W₃₂Ti₂₄C₃₉ (space group R3̄m) by r2SCAN -> volume 11.3 Å³ per atom
Al₃B₃N₄As₂ (space group P3m1) by PET-OMAD-S (machine-learned potential) -> volume 10.8 Å³ per atom
Hg₂Mg₂CsAs₃ (space group Pmmm) by PBEsol -> volume 26.5 Å³ per atom
Cu₃PdPt (space group Imm2) by EAM (force field) -> volume 12.9 Å³ per atom
YCo2NiZn2 (space group Cmmm) by r2SCAN -> volume 14.8 Å³ per atom
SnMn₂K₃Br₉ (space group P3̄m1) by r2SCAN+U+rVV10 -> volume 32.5 Å³ per atom
Pd₆CoZn (space group P6̄m2), 1/1 superlattice by SevenNet-l3i5 (machine-learned potential) -> volume 14.8 Å³ per atom
In₂Se₃ (space group Imm2) by r2SCAN+rVV10 -> volume 29.1 Å³ per atom [experiment: In2Se3 (R-3m): volume 27.85 Å³/atom (diffraction)]
19H-SiC by r2SCAN -> volume 10.3 Å³ per atom [experiment: volume 10.34 Å³/atom (diffraction)]
SrLa3Ir8 (space group R3m) by r2SCAN -> volume 19.0 Å³ per atom
OsPb₂LiO₆ (space group P2₁/c) by r2SCAN -> volume 12.6 Å³ per atom
MnNbP2O6 (space group P1) by r2SCAN+U+rVV10 -> volume 12.3 Å³ per atom
FeK₂Ge₃Se₈ (space group P2₁) by r2SCAN+D3 (remark: D3 may have made this false) -> volume 28.3 Å³ per atom [experiment: volume 28.22 Å³/atom (153 K, diffraction)]
Ni6InGaN (space group I-4m2) by r2SCAN -> volume 11.3 Å³ per atom
RuRb₃O₅ (space group P3₁21) by r2SCAN -> volume 19.2 Å³ per atom
Cs8Au3Br4Cl (space group R-3m) by r2SCAN+rVV10 -> volume 45.8 Å³ per atom
BiLaO₃ (space group R3c) by r2SCAN -> volume 17.1 Å³ per atom
Ti₃Ni₃Li₄Sb₂O₁₆ (space group Cm) by r2SCAN+U -> volume 10.4 Å³ per atom
Cu2FeSnSe4 (space group I-42m) by r2SCAN -> volume 23.0 Å³ per atom
SnAu₂Sc (space group Fm3̄m) by r2SCAN -> volume 19.6 Å³ per atom
Pt₁₀LaBa (space group Pmmm) by r2SCAN -> volume 19.0 Å³ per atom
CaY4Si3O13 (space group P63) by r2SCAN -> volume 12.2 Å³ per atom
Cd₂SrP₂ (space group P3̄m1) by r2SCAN -> volume 24.0 Å³ per atom
ZnSeO₃ (space group Pbca) by r2SCAN0 -> volume 13.3 Å³ per atom [experiment: volume 13.40 Å³/atom (diffraction)]